DFT results

C26H16O2 (P21/c), at 1 GPa | HSE06+D3 | atomic volume: 9.2 Å³ per atom [lab value: C26H16O2 (P21/c) at ambient pressure: volume 10.26 Å³/atom (296 K, diffraction)]